First-principles data

According to r²SCAN+U, NaCoF3 [Pnma] has a S_vib at 50 K of 8.5 J/(mol K), a S_vib at 100 K of 34.0 J/(mol K), a S_vib at 200 K of 87.0 J/(mol K), a S_vib at 298 K of 128.0 J/(mol K), a S_vib at 600 K of 209.5 J/(mol K) and a S_vib at 1000 K of 271.5 J/(mol K).
According to PBEsol+DMFT, HfPd2P2 [P-3m1] has an electronic specific heat coefficient of 7.580 mJ/(mol K²).
According to r²SCAN+rVV10, CaHfSb2 [R-3m] has a ΔE_hull of 0.0 meV/atom, a crystal binding energy relative to isolated atoms of 4.53 eV atom⁻¹, a DOS at E_F of 0.18 per eV per atom, an unenhanced Sommerfeld coefficient γ of 1.68 mJ/(mol K²), a mass per unit volume of 6.95 g cm⁻³ and a formation energy with SOC of -0.915 eV atom⁻¹.
According to r²SCAN, AuSn with In on 4 of 10 Sn sites has a relative volume change upon formation from the pure elements of 1.21 %, a formation energy relative to the pure elements of -0.239 eV/atom and an E(compound) − E(competing phases) of -0.023 eV/atom.
According to PBEsol+DMFT, Mn3Si [P63/mmc] (on the lattice of Mn3Ge) has an electronic specific heat coefficient of 67.00 mJ/(mol K²). In experiments on Mn3Si (Fm-3m), the Sommerfeld coefficient is 68.8 mJ/(mol K²) (roughly, at low temperatures, from the heat capacity, on a polycrystal).
At the r²SCAN level, Mg2Rh3O8 [C2/m] shows a S_vib at 50 K of 10 J/(mol K), a S_vib at 100 K of 42 J/(mol K), a S_vib at 200 K of 130 J/(mol K), a S_vib at 298 K of 216 J/(mol K), a S_vib at 600 K of 408 J/(mol K) and a S_vib at 1000 K of 566 J/(mol K).
According to r²SCAN, CeCoGe2 [Cmcm] has a ΔE_hull of 0.0 meV/atom, a crystal binding energy relative to isolated atoms of 4.75 eV atom⁻¹, a DOS at E_F of 0.83 per eV per atom, an unenhanced Sommerfeld coefficient γ of 7.80 mJ/(mol K²) and a mass per unit volume of 7.72 g cm⁻³. In experiments on it, the Sommerfeld coefficient is 120 mJ/(mol K²) (roughly, with about 4% of the cobalt missing, below 10 K, from the heat capacity, on a single crystal).
At the r²SCAN level, NbV3Ru4 [P4/mmm] shows a crystal binding energy relative to isolated atoms of 6.02 eV atom⁻¹, a DOS at E_F of 0.83 per eV per atom, an unenhanced Sommerfeld coefficient γ of 15.68 mJ/(mol K²) and a mass per unit volume of 9.62 g cm⁻³.